DFT results

Si:Ga ([Ga] = 10^19.5 cm⁻³) grown at 800 °C
functional: r2SCAN
log10 of the holes per cm³: 19.50
supersaturation: -0.161 eV

RuAlO4 [No. 12]
functional: r2SCAN+rVV10
density: 5.51 g/cm³
energy above competing phases: 26 meV/atom
cohesive energy: 5.65 eV/atom

GaCuTl2O3 [No. 8]
functional: HSE06+D3
calculated least direct gap: 2.51 eV
density: 8.41 g/cm³
energy above competing phases: 90 meV/atom

rocksalt barium oxide [No. 225]
functional: DFT (LDA)
mean electron effective mass: 0.48 m_e
experiment: BaO (phase not stated): electron mass 0.59 m_e (600 K, Hall mobility)

RbNa2 [P-3m1]
functional: DFT (LDA)
density of states within about 0.4 eV of the Fermi level: 0.605 states/eV per atom

Pt3CaP [No. 129]
functional: r2SCAN+rVV10
net magnetic moment: 0.00 μB/atom

CoNiSi4 [I41/amd], -0.8% uniaxial strain along [110]
functional: MACE-MPA-0 (machine-learned potential)
volume: 13.1 Å³/atom

Cu2LiNaO4 [No. 2]
functional: DFT (PBE)
density: 4.146 g/cm³
mean distance to the nearest neighbour: 1.950 Å
lattice constant a: 3.442 Å
lattice constant b: 5.184 Å
lattice constant c: 5.301 Å
mean distance from Na to its 6 nearest neighbours: 2.329 Å

BaPbBr4 [P321]
functional: r2SCAN+rVV10
density: 5.89 g/cm³
energy above competing phases: 18 meV/atom
cohesive energy: 3.66 eV/atom

BiSbTe3 [R3m], sheet, 2 layers
functional: DFT (LDA)
cleavage energy: 0.31 J/m2

KCs5As2 [No. 123]
functional: r2SCAN+rVV10
remark: without LO-TO splitting
highest zone-center phonon frequency: 113 cm-1

ZnO (zinc oxide)
functional: PET-MAD-S 1.6 (machine-learned potential)
volume: 11.8 Å³/atom
experiment: volume 11.90 Å³/atom (293 K, diffraction)

CoLaCaO4 [No. 12]
functional: DFT (r2SCAN)
density: 5.92 g/cm³
energy above competing phases: 35 meV/atom
cohesive energy: 5.87 eV/atom

TiNaK2F6 [No. 71]
functional: r2SCAN+U
remark: the magnetic order is undecided
largest atomic moment: 0.72 μB
magnetisation: 0.08 T
lead of parallel spins over the best other order: 0.0 meV per magnetic atom

BaSnS2 [Cc]
functional: r2SCAN+rVV10
density: 4.51 g/cm³
energy above competing phases: 16 meV/atom
cohesive energy: 4.48 eV/atom
experiment: BaSnS2 (monoclinic, P21/c): density 4.65 g/cm³ (calculated from X-ray cell)

AlGaAsSb [No. 160], point defect V_Al (q = 0), calculated in a cell of 28 atoms
functional: DFT (PBE)
calculated widest gap near the Fermi level: 0.427 eV
calculated gap between filled and empty levels: 0.000 eV

TlCe [No. 63]
functional: DFT (r2SCAN)
largest atomic moment: 1.13 μB
magnetisation: 0.00 T
size of the spin polarisation at Fermi level: 0.0 %
lead of parallel spins over the best other order: -1 meV per magnetic atom

SrV2O6 (strontium metavanadate) [No. 12]
functional: r2SCAN+rVV10
bulk modulus: 43 GPa

half-Heusler PtLuSb
functional: r2SCAN+rVV10
volume: 22.5 Å³/atom

SrAlF5 [I4/m]
functional: hybrid DFT (HSE06)
calculated least direct gap: 9.50 eV

maldonite (BiAu2), pressure: 6 GPa
functional: PET-OMAD-S (machine-learned potential)
shear modulus (Hill average): 33.27 GPa
Young's modulus (Hill average): 93.09 GPa
elastic constant C11: 189.1 GPa
elastic constant C12: 136.4 GPa
elastic constant C44: 38.88 GPa
Poisson's ratio (Hill average): 0.399

Sn3GeS4Se4 [No. 164]
functional: vdW-DF
remark: doubtful: the gap is so narrow that the bands may be inverted
hole mass (harmonic mean over directions): 0.674 m_e

PdLaGe2 [No. 63]
functional: PBEsol, fully quasi-harmonic
mean linear thermal expansion at 300 K in the full quasi-harmonic approximation by PBEsol: 12.0 10⁻⁶/K

Al2TiZr [No. 123]
functional: DFT (r2SCAN)
calculated band gap: 0.00 eV

Ag3TlMg4 [No. 229]
functional: DFT (r2SCAN)
formation energy: -0.15 eV/atom

Li5PH2 [P4/mmm]
functional: PBE+D3(BJ)
formation energy: -0.50 eV/atom

MoCu2Al [F-43m]
functional: WC
formation energy: 0.17 eV/atom

B1 lead selenide, uniaxially strained by -3% along [001]
functional: GW (G₀W₀@PBE)
calculated band gap: 0.47 eV
experiment: unstrained PbSe (Fm-3m): band gap 0.28 eV (direct)

WO2Cl2 (tungsten(VI) dichloride dioxide) [No. 42]
functional: r2SCAN+D4
static dielectric constant: 7.2

Al3InN4 [No. 156], (0001) plane strained biaxially by -0.5%
functional: DFT (PBEsol)
static dielectric constant: 9.7

MnCdCl4 [No. 12], nanosheet, 2-layer-thick film
functional: rev-vdW-DF2
cleavage energy: 0.21 J/m2

half-Heusler YNiBi [F-43m]
functional: DFT (PBEsol)
volume: 21.7 Å³/atom